Simulation summary

compound, space group, system, functional, remark, result, measured
Mg4MnO5, No. 166, "double counting: following, kelvin: 600", PBEsol+DMFT at 600 K, -, "DMFT magnetic-ion character of the band-edge states (lesser of the two edge values, 0 if there is no gap or a broad band defines it) 0.0 %; site-averaged persistent magnetic moment μ_Mn in DMFT 4.8 μB", -
CaCuN, No. 47, -, DFT-r2SCAN, -, formation enthalpy -0.64 eV per atom, -
FeNiB2, No. 31, -, DFT-PBE, -, average volume per atom 7.9 Å^3/atom, -
K2PtCl6-type K2SiH6, -, -, DD-r2SCANH, -, excess of the smallest direct bandgap over the fundamental bandgap at the DD-r2SCANH level 0.49 eV, -
L10 PtZn, -, pressure: 5 GPa, PBEsol+SOC, -, electronic density of states near the Fermi level (within about 0.2 eV) 0.213 states/eV per atom; mean magnitude of the group velocity on the Fermi surface 11.03 10⁵ m/s, -
LiSr3TaO6, R-3c, -, DFT-r2SCAN, -, average volume per atom 14.1 Å^3/atom, -
ZrCuSiAs-type LaZnAsO, No. 129, -, DFT-r2SCAN, -, calculated density 6.43 g/cm3; energy above the lowest-energy combination of other phases -132 meV atom⁻¹; cohesive energy Ec 4.86 eV per atom, -
RbBa2Pt, P3m1, -, r2SCAN+rVV10, -, formation enthalpy -0.47 eV per atom, -
ordered Ba0.5Sr0.5Mn2As2, No. 123, -, DFT-r2SCAN, -, formation enthalpy -0.96 eV per atom, -
BaIn2As2, No. 166, -, DFT-PBE, -, net spin moment 0.00 μB per atom, -
Ag2WSe4, No. 121, -, rev-vdW-DF2, -, net spin moment 0.00 μB per atom, -
SrAl2Te4, No. 97, -, DFT-r2SCAN, -, formation enthalpy -1.00 eV per atom, -
rock-salt SrO, No. 225, "(001)-plane biaxial strain: +2.25%, cell clamped out of plane", DFT-PBEsol, -, "hole eff. mass (directional harmonic avg.) 0.846 m_0; strain-induced change in total energy 11.06 meV atom⁻¹; average in-plane normal stress (+ tensile, − compressive) 4.482 GPa", -
YScAuGa, No. 215, pressure: 6 GPa, DFT-HSE06, -, calculated energy band gap 0.00 eV, -
ordered In1.5Ga0.5O3, No. 155, -, DFT-PBEsol, doubtful, hole eff. mass (directional harmonic avg.) 1.657 m_0, -
Ti, No. 191, pressure: 3 GPa, DFT-PBEsol, -, average volume per atom 16.0 Å^3/atom, Ti (P63/mmc) at ambient pressure: volume = 17.66 Å³/atom (diffraction)
CuS, R-3m, -, r2SCAN+rVV10, -, average volume per atom 17.0 Å^3/atom, CuS (P63/mmc): volume = 17.04 Å³/atom (diffraction)
ScNiP, P-62m, -, DFT-r2SCAN, -, formation enthalpy -1.23 eV per atom, -
Sr4ON2, R-3m, -, r2SCAN+rVV10, -, average volume per atom 22.2 Å^3/atom, -
AlInO3, No. 161, -, DFT (LDA), -, lowest Γ-point phonon frequency excluding acoustic modes (imaginary reported as negative) 148.8 cm^-1, -
CaFeB, No. 129, -, r2SCAN+rVV10, -, formation enthalpy -0.14 eV per atom, -
orthorhombic ZnSiN2 (010), -, 12.6 Å slab, DFT-PBE, -, VBM depth below vacuum 6.03 eV, -
Li2MgH4, I4/mmm, -, r2SCAN+rVV10, -, calculated density 0.98 g/cm3; energy above the lowest-energy combination of other phases 136 meV atom⁻¹; cohesive energy Ec 2.32 eV per atom, -
face-centered cubic Zr, -, -, DFT-r2SCAN, -, electronic density of states near the Fermi level (within about 0.2 eV) 1.417 states/eV per atom; mean magnitude of the group velocity on the Fermi surface 4.961 10⁵ m/s; ΔE vs. HCP 57.98 meV atom⁻¹, -
ordered Mg0.5Zn0.5S0.5Se0.5, No. 156, -, DFT (LDA), -, hole eff. mass (directional harmonic avg.) 0.487 m_0, -
ordered PbTe0.75S0.25, No. 221, -, DFT (LDA), -, average volume per atom 30.9 Å^3/atom, -
ordered In0.5Al0.5P, No. 156, under biaxial strain of +0.8% in the (0001) plane, HSE06@PBE, -, calculated energy band gap 2.23 eV, "In0.5Al0.5P (alloy, F-43m): smallest direct gap = 2.69 eV (film, 5 K)"
Ti3VO8, Cm, -, TPSS, doubtful: it includes the strain energy of another functional's geometry, formation enthalpy -2.87 eV per atom, -
PbZr(AsO4)2, I-4, temperature: 300, DFT-r2SCAN, -, "highest principal lattice thermal conductivity (LTC) at 300 K from an r2SCAN phonon BTE calculation 2.68 W/(m K); lattice thermal conductivity along the least conductive direction at 300 K (BTE, r2SCAN) 1.33 W/(m K); lattice thermal conductivity anisotropy ratio κ_max/κ_min at 300 K (BTE, r2SCAN) 2.01; average lattice thermal conductivity κL at 300 K without isotope scattering (Boltzmann transport equation, r2SCAN) 2.23 W/(m K); mean phonon Γ/ω (r2SCAN, 300 K) 2.8 %; Λ50 at 300 K (phonon BTE, r2SCAN) 5.2 nm", -
cubic NaMgF3, -, -, DFT-r2SCAN, -, formation enthalpy -3.46 eV per atom, "NaMgF3 (Pnma): formation enthalpy = -1702 kJ/mol (powder, 298 K, precipitation calorimetry)"
rock-salt CoH, -, "j: 0.44, double counting: fixed, kelvin: 600", PBEsol+DMFT at 600 K with J = 0.44 eV and a fixed double counting, -, "DMFT magnetic-ion character of the band-edge states (lesser of the two edge values, 0 if there is no gap or a broad band defines it) 0.0 %", -
2H-AgInO2, -, -, GLLB-SC, -, effective mass of electrons 0.33 m_0, -